Q: What does rVV10 give for HfRuI₆ in P-31m, #162 (-1.5% biaxial strain in the (0001) plane) (remark: without LO-TO splitting)?
A: The highest-frequency Γ mode without LO–TO splitting is 188 cm-1.

Task: estimate the DFT (r2SCAN) result for HfPt6Zn in P4/mmm.
Answer: Hf quadrupolar asymmetry parameter η_Q 0.00, electric field gradient (EFG) V_zz at zinc nuclei 0.60 ×10²¹ V/m² and Zn quadrupolar asymmetry parameter η_Q 0.00

Q: What does r2SCAN+DMFT at 600 K with a fixed double counting give for Nb₆CrGa₃N₂ in R32, #155 (double counting: fixed, bands: r2scan, kelvin: 600)?
A: The proportion of states on the magnetic ions at the poorer edge of the DMFT band gap, defined as 0 if the gap is absent or set by a broad band is 0.00 %.

Q: What does DFT (r2SCAN) give for Na2AgNpSe4 in P2/m?
A: The electric field gradient (EFG) V_zz at silver nuclei is 2.33 ×10²¹ V/m² and the Ag quadrupolar asymmetry parameter η_Q is 0.13.

Task: estimate the DFT (r2SCAN) result for Ni₃TeSe in P2₁/m, #11.
Answer: stiffness coefficient c46 -0.9 GPa

Task: estimate the hybrid DFT (HSE06) result for InAl₂NAs₂ in Cm, #8.
Answer: lowest optical phonon frequency at Γ (imaginary shown as negative) 72.95 cm-1

Task: estimate the DFT (r2SCAN) result for SrCu₉Si₂ in I4₁/amd, #141.
Answer: interband part of Im ε(ω) at a photon energy of 3 eV 10 and interband part of Im ε(ω) at a photon energy of 5 eV 5.8

Q: What does DFT (r2SCAN) give for Mg4Al3 in P63/m?
A: The d_NN(Mg–Al) is 2.89 Å.

Q: What does DFT (r2SCAN) give for InAl₂SbAs₂ in P3m1, #156?
A: The heat of formation is -0.39 eV/atom.

Q: What does DFT (r2SCAN) give for Rh₅Ni in P4/mmm, #123 (+1% uniaxial strain along [001])?
A: The ⟨ε_⊥⟩ is -0.327 %.

Task: estimate the r2SCAN+rVV10 result for ordered W₀.₇₅Mo₀.₂₅SeS in P3m1, #156 (at 300 K).
Answer: ω at 50% κ_ph accumulation 89 cm-1 and ω at 90% κ_ph accumulation 133 cm-1

Q: What does r2SCAN+rVV10 give for NbP(001) on Pd₄S(001)?
A: The shortest interfacial contact distance is 2.48 Å.

Task: estimate the PBEsol on HSE06 bands + spin-orbit coupling result for ScZnAlO4 in R3m (+1.2% uniaxial strain along [0001]).
Answer: direction-averaged μ_e at room temperature 162.4 cm²/(V s), μ_n (∥ stress, 300 K) 138.6 cm²/(V s) and mean transverse electron mobility (⊥ to the loading axis, 300 K) 174.3 cm²/(V s)

Q: What does hybrid DFT (HSE06) give for a random alloy of Ge0.938Pb0.062Se in Pnma?
A: The calculated band gap with SOC is 1.36 eV.

Task: estimate the r2SCAN+rVV10 result for CaHfCl₆ in P-31c, #163.
Answer: average Ca Bader charge 1.59 e, average Hf Bader charge 2.50 e and average Cl Bader charge -0.68 e

Task: estimate the DFT (r2SCAN) result for TaAl7 in Fm-3m.
Answer: heat of formation -0.06 eV/atom

Q: What does rVV10 give for Bi3ScSe3Te3 in R3m (remark: without LO-TO splitting)?
A: The highest-frequency Γ mode without LO–TO splitting is 222 cm-1.

Q: What does DFT (r2SCAN) give for the XPS Y 3d signal of pyrochlore yttrium iridate (reference: yttrium, in space group 194)?
A: The binding energy relative to the Fermi level is 156.40 eV, the core-electron binding energy shift (ΔCEBE) is 0.60 eV, the ΔBE (initial-state contribution) is -1.14 eV and the final-state part of the XPS binding energy shift is 1.74 eV.

Task: estimate the DFT (r2SCAN) result for Sr₃GaAlGe₂ in Imm2, #44.
Answer: electric field gradient (EFG) V_zz at gallium nuclei -3.50 ×10²¹ V/m², Ga quadrupolar asymmetry parameter η_Q 0.12, abs(C_Q) for Ga 14.5 MHz, highest Ga NQR frequency 7.25 MHz, electric field gradient (EFG) V_zz at aluminum nuclei -1.02 ×10²¹ V/m² and Al quadrupolar asymmetry parameter η_Q 0.62

Experiment gives CuF2 (P21/c) a = 3.302, b = 4.56, c = 5.352 Å (295 K, powder X-ray diffraction, on the paper's own axes).
Q: What does HSE06+D3 give for monoclinic copper difluoride?
A: The lattice constant a is 3.332 Å, the lattice parameter b is 4.530 Å, the c-axis lattice parameter is 5.315 Å and the lattice angle β is 120.90 degrees.

Task: estimate the r2SCAN+rVV10 result for Cs₃CeHo₂Te₆ in C2/m, #12.
Answer: mean atomic volume 39.6 Å3/atom

Q: What does DFT (r2SCAN) give for PbTiTeO₆ in P312, #149?
A: The lowest optical phonon frequency at Γ (imaginary shown as negative) is 60.80 cm-1, the direction-averaged optical dielectric constant is 4.677 and the static refractive index n(0) averaged over directions is 2.163.

Task: estimate the r2SCAN+rVV10 with HSE06 band edges result for a Re(10-10)/BiPO₄(0001) stack (remark: this method failed a lab check: a barrier's change between two metals on one substrate).
Answer: Schottky barrier height for electrons 1.95 eV and Schottky barrier height for holes 3.14 eV

Q: What does DFT (r2SCAN) give for SrRhRuO₆ in P312, #149 (at 300 K)?
A: The lattice thermal conductivity along the a axis within a single 100 nm grain is 5.4 W/m·K, the κ_L along b in a single 100 nm grain is 5.4 W/m·K and the κ_L along c in a single 100 nm grain is 2.1 W/m·K.

Q: What does DFT (r2SCAN) give for CuIn₂ in Fm-3m, #225?
A: The interband part of Im ε(ω) at a photon energy of 3 eV is 6.8 and the interband part of Im ε(ω) at a photon energy of 5 eV is 4.1.

Task: estimate the r2SCAN+rVV10 result for thallium bismuth ditelluride in R-3m, #166.
Answer: upper limit of the phonon spectrum 135 cm-1, highest long-wavelength LO phonon frequency ω_LO 130 cm-1, phonon band center 70 cm-1, T_D derived from the average phonon frequency 135 K, maximum phonon gap width Δω_max 0 cm-1 and ZPE 13.1 meV per atom

Q: What does DFT (r2SCAN) give for YPd6Ge in P4/mmm?
A: The average Y Bader charge is 1.74 e, the average Pd Bader charge is -0.37 e and the average Ge Bader charge is 0.50 e.

Task: estimate the r2SCAN+rVV10 result for NaBr(100) on RbGeI₃(100).
Answer: separation work 0.196 J/m², shortest interfacial contact distance 3.04 Å and interface dipole barrier -0.446 eV

Task: estimate the r2SCAN+rVV10 result for Ba₂CaAl₂Sb₄ in C2/m, #12.
Answer: bulk modulus B_0 38 GPa

Q: What does r2SCAN + spin-orbit coupling give for electrons in the conduction band of BaSrNF in R3m, #160?
A: The thermopower at 900 K for a doping level of 1e+18 cm⁻³ is -714 μV K⁻¹, the thermopower at 900 K for a doping level of 1e+19 cm⁻³ is -516 μV K⁻¹, the thermopower at 900 K for a doping level of 1e+20 cm⁻³ is -321 μV K⁻¹ and the thermopower at 900 K for a doping level of 1e+21 cm⁻³ is -147 μV K⁻¹.

Q: What does DFT (r2SCAN) give for Zn₂InSbO₆ in R3, #146?
A: The largest thickness-shear coupling k² is 3.0 %, the maximum effective transverse piezoelectric stress constant of a clamped thin film is 0.66 C m⁻² and the highest figure of merit for piezoelectric energy harvesting is 2.8 GPa.

Task: estimate the DFT (LDA) result for a sheet of YHBrI in P-3m1 (2 layers).
Answer: conduction-band effective mass 1.30 m₀